Compound  Space group  System  measured  Theory  Remark  Result
SiSe2 (silicon diselenide)  Ibam  -  -  revPBE0  -  theoretical smallest direct gap 3.900 eV
Al5PSb4  R3m  +1.5% biaxial strain in the (0001) plane  -  HSE06  -  theoretical smallest direct gap 0.875 eV; hole mass (harmonic mean over directions) 0.220 m_e; energy relative to the unstrained cell 4.863 meV/atom; mean in-plane stress, positive in tension 1.880 GPa
MgAgCl3  P-31m  +2.4% biaxial strain in the (11-20) plane, other dimensions held  -  PBEsol  -  theoretical smallest direct gap 3.106 eV
Hf1 Pt2 Se6  C2/m  -  -  rev-vdW-DF2  -  theoretical smallest direct gap 0.757 eV
RbBaAs  P4/nmm  on the lattice of RbBaSb  -  r2SCAN  -  theoretical smallest direct gap 0.831 eV
PbZrO3  Amm2  +3% shear strain between [100] and [010]  -  RS-DDH+SOC  -  theoretical smallest direct gap 3.969 eV
rock-salt SnTe  Fm-3m  -0.8% uniaxial strain along [001]  unstrained SnTe (NaCl type, Fm-3m): band gap = 0.18 eV (300 K)  HSE06  -  theoretical smallest direct gap 0.195 eV; energy relative to the unstrained cell 0.842 meV/atom; uniaxial stress, positive in tension -1.089 GPa
Ba1 N4 Sn2 Sr1  I-4  -0.5% strain applied along the [110] axis  -  DSH+SOC  -  theoretical smallest direct gap 2.700 eV
Al3 As1 Ga1 Sb3  Pmm2  -  -  HSE06  -  theoretical smallest direct gap 1.237 eV
C7H7NO3S  P-1  at 6 GPa  -  r²SCAN+D3(BJ)  -  theoretical smallest direct gap 1.738 eV
Ga1 N1 O1 Zn1  Pca21  +3% strain applied along the [100] axis  -  mBJ  -  theoretical smallest direct gap 2.681 eV
ordered In1.5Al0.5O3  P-6m2  +1.6% strain applied along the [11-20] axis  -  PBEsol+D3(BJ)  -  theoretical smallest direct gap 1.622 eV
As3 Cd2 I1  C2/c  -  -  HSE06@PBE  -  theoretical smallest direct gap 1.728 eV
BaSr2CaSe4  P2/m  -2% uniaxial strain along [100]  -  LDA  -  theoretical smallest direct gap 1.857 eV
ZnAl2SnN4  Pm  -  -  GW (G₀W₀@PBE)  -  theoretical smallest direct gap 1.918 eV
As1 Ga4 In3 P6  Cm  (100) in-plane biaxial strain of -2.25%  -  LDA  -  theoretical smallest direct gap 0.826 eV
Cd2 Mg3 S2 Te3  R3m  (0001) in-plane biaxial strain of +2%  -  TASK  -  theoretical smallest direct gap 2.073 eV
Cd1 Ga1 In1 O4  R3m  constrained to the InGaZnO4 lattice  -  GW (G₀W₀@r²SCAN)  -  theoretical smallest direct gap 2.630 eV
Cs3 F2 I1  P-3m1  -  -  WC  -  theoretical smallest direct gap 3.311 eV
Cl3 Cs2 F1 H2  Fmm2  -1.2% strain applied along the [100] axis  -  LDA  -  theoretical smallest direct gap 4.850 eV
gamma-Si3N4  Fd-3m  +1.5% uniaxial strain along [111]  unstrained Si3N4 (c (cubic), Fd-3m): band gap = 4.8 eV  r2SCAN  -  theoretical smallest direct gap 3.873 eV
Cd1 Pb2 Se4 Sn1  R3m  -  -  r2SCAN  -  theoretical smallest direct gap 0.554 eV
Cl  Cmce  -  -  mTASK  -  theoretical smallest direct gap 4.155 eV
Ca2V2O7 (calcium pyrovanadate)  P-1  (001) in-plane biaxial strain of +2%  unstrained Ca2V2O7 (P-1): band gap = 2.67 eV (powder, UV-visible absorption edge)  HSEsol  -  theoretical smallest direct gap 4.470 eV
C4H5IN2O  P-1  at 8 GPa  -  PBEsol+D3  -  theoretical smallest direct gap 3.200 eV
Ga7AlTeSe7  P3m1  +1% uniaxial strain along [1-100]  -  r2SCAN  -  theoretical smallest direct gap 1.018 eV
ordered Sc0.5Al0.5N  P3m1  -  -  HSE06  -  theoretical smallest direct gap 4.311 eV
Cd1 Na1 Sb1  P63/mmc  -  -  HSE06  -  theoretical smallest direct gap 0.723 eV
As1 Ba4 I5  Immm  -  -  SOGGA  -  theoretical smallest direct gap 1.370 eV
Cu1 Se2 V1  P63mc  -  -  HSE06  -  theoretical smallest direct gap 0.744 eV; hole mass (harmonic mean over directions) 1.175 m_e
Al1 B8 In1 P6 Sb4  Pm  +1% strain applied along the [010] axis  -  PBEsol  doubtful: the gap is so narrow that the bands may be crossed or inverted  theoretical smallest direct gap 0.126 eV
Al1 Cl2 I1  C2/m  -  -  GW (G₀W₀@PBE)  -  theoretical smallest direct gap 6.405 eV